## strontium difluoride (SrF2) (Pnma, no. 62)
r2SCAN results
wavenumber of the lowest-lying optical phonon at the Brillouin zone centre (negative if imaginary): 61.33 cm-1
average linear CTE at 300 K: 19.70 ppm/°C
thermodynamic Grüneisen parameter γth at 300 K: 1.735
heat capacity Cp at 300 K: 69.75 J/(mol K)
entropy S at T = 298.15 K: 83.67 J/(mol K)
measured: SrF2 (Fm-3m): heat capacity 69.9 J/(mol K) (295 K), standard entropy 82.11 J/(mol K) (298.15 K, evaluated compilation); SrF2 (fluorite, Fm-3m): linear thermal expansion coefficient 18.1 10⁻⁶/K (single crystal), Grüneisen parameter 1.637 (295 K)

## Hf5Co6Al (Immm, no. 71)
r2SCAN results
hull distance: 26 meV/atom
cohesion energy: 5.75 eV/atom
D(EF): 0.32 per eV per atom
γ_band: 9.1 mJ/(mol K²)
ρ_calc: 11.58 g/cc
ΔHf (incl. SOC): -0.442 eV/atom